DFT results

According to r2SCAN meta-GGA, the InGaAs2(001)/RhO2 interface has an interface energy E_int of -1.95 J m⁻².
According to GW (G₀W₀@r2SCAN), C17H10FN3O2 (P-1) (at 4.5 GPa) has a calculated lowest direct bandgap of 3.750 eV.
At the r2SCAN meta-GGA level, rock-salt chromium nitride (Fm-3m) shows an E_hull of 0.0 meV atom⁻¹, an atomisation energy per atom of 5.00 eV/atom and a crystallographic density Dx of 6.17 g cm⁻³. In experiments on CrN (Fm-3m), the cohesive energy is 5.14 eV per atom (NaCl type) and the density is 6.14 g/cm³ (cubic, theoretical).
At the r2SCAN meta-GGA level, D0a NbNi3 shows an a-axis length of 4.215 Å, a b lattice parameter of 5.065 Å, a c of 4.511 Å, a crystallographic density Dx of 9.276 g cm⁻³, a mean nearest-neighbour distance of 2.503 Å and a shortest Nb–neighbor distance in the first coordination shell of 2.537 Å. Experiment gives it a = 4.25, b = 5.11, c = 4.54 Å (diffraction, on the paper's own axes).
According to MACE-MPA-0 (machine-learned potential), a neutral As vacancy (V_As) (site 3 of 3) in InAl6P4As3 (R3m) (42-atom cell, chemical potentials of the pure elements) (remark: doubtful) has a defect formation enthalpy ΔHf of 3.36 eV.
At the r2SCAN with HSE06 band edges level, N-site C (C_N) in BeAl2SiN4 (I-42m) (in the growth regime where the defect forms most readily) shows a defect formation energy of the +3 charge state for EF at the valence band edge of 1.27 eV, a defect formation energy of the +2 charge state for EF at the valence band edge of 1.82 eV, a defect formation energy of the +1 charge state for EF at the valence band edge of 1.32 eV, a defect formation energy of the 0 charge state for EF at the valence band edge of 2.59 eV and a defect formation energy of the -1 charge state for EF at the valence band edge of 4.86 eV.
At the r2SCAN meta-GGA level, MgNiZn2 (I4/mmm) shows an imaginary part of the dielectric constant due to interband transitions at 0.5 eV of 5.5, an imaginary part of the dielectric constant due to interband transitions at 0.75 eV of 12, an imaginary part of the dielectric constant due to interband transitions at 1 eV of 16, an imaginary part of the dielectric constant due to interband transitions at 1.25 eV of 39, an imaginary part of the dielectric constant due to interband transitions at 1.5 eV of 27 and an imaginary part of the dielectric constant due to interband transitions at 2 eV of 27.
At the HSE06 hybrid DFT level, LiGaWMo2O8 (Cmc21) shows a calculated energy gap of 2.62 eV.